First-principles data

| Formula | Space group | Case | Method | Remark | Sommerfeld constant [mJ/(mol K²)] | experimental value |
|---|---|---|---|---|---|---|
| LaRhSi3 | Fmm2 | - | PBEsol+DMFT | - | 3.835 | LaRhSi3 (I4mm): Sommerfeld coefficient 6.05 mJ/(mol K²) (at a low temperature, from the heat capacity, on a polycrystal) |
| YNiHgGe2 | I-4m2 | - | PBEsol+DMFT | - | 3.500 | - |
| HfTiMoPd | P4mm | under biaxial strain of +2.4% in the (001) plane | PBEsol+DMFT | - | 7.424 | - |
| Co2Ni3 | Immm | - | PBEsol+DMFT | - | 97.00 | - |
| Zr2HfMoC4 | P2/m | - | PBEsol+DMFT | doubtful: the k-mesh, or the interpolation on it, may be too coarse | 8.224 | - |
| BaNb5O8 | P4/m | under biaxial strain of +0.75% in the (001) plane | PBEsol+DMFT | - | 5.39 | - |
| TiBrI2 | Ama2 | +2% uniaxial strain along [010] | PBEsol+DMFT | - | 53.72 | - |
| Co4Pt3 | I4/mmm | (100) facet, 4.0 Å slab | PBEsol+DMFT | - | 249.27 | - |
| NbGeAs | P4/nmm | (100) facet, 5.3 Å slab | PBEsol+DMFT | - | 7.509 | - |
| marcasite-type NiSe2 | Pnnm | - | PBEsol+DMFT | - | 5.202 | NiSe2 (Pa-3): Sommerfeld coefficient 8.49 mJ/(mol K²) (by heat capacity) |
| V3GaN | Cmcm | - | PBEsol+DMFT | - | 14.010 | - |
| VMoP2 | P6_3/mmc | - | PBEsol+DMFT | - | 7.088 | - |
| tetragonal PdO | P4_2/mmc | uniaxial strain ∥ [001]: +1% | PBEsol+DMFT | - | 1.302 | - |
| Nb2CoIrCu8 | P-4m2 | at the lattice parameters of Nb2CoIrNi8 | PBEsol+DMFT | - | 7.19 | - |
| Ti2Cu2GeSiSb2 | P-4m2 | at the lattice parameters of Zr2Cu2GeSiSb2 | PBEsol+DMFT | - | 6.720 | - |
| Ti2FeIr2PdZnGa | I2_12_12_1 | uniaxial strain ∥ [100]: -1.2% | PBEsol+DMFT | - | 13.160 | - |
| NbRh2Al3 | P4/mmm | (110) facet, 6.2 Å slab | PBEsol+DMFT | - | 14.088 | - |
| Sc3CoIn | P63/mmc | - | PBEsol+DMFT | - | 13.800 | - |
| 1T-CoSe2 | - | two-dimensional (2D) nanosheet, 1-layer-thick film | PBEsol+DMFT | - | 6.123 | - |
| Ti2CS | R3m | - | PBEsol+DMFT | - | 1.192 | Ti2CS (MAX phase, P63/mmc): Sommerfeld coefficient 3.8 mJ/(mol K²) (low-temperature heat capacity) |
| LaNiC2 | Amm2 | - | PBEsol+DMFT | - | 5.108 | Sommerfeld coefficient 7.72 mJ/(mol K²) (from 3.5 to 20 K, from the heat capacity, on a polycrystal) |
| Fe3B | Pnma | under biaxial strain of +2% in the (010) plane | PBEsol+DMFT | - | 54.52 | - |
| Ti2SiN | R-3m | - | PBEsol+DMFT | - | 6.696 | - |
| Ta2Nb2S7Se | P3m1 | - | PBEsol+DMFT | - | 19.84 | - |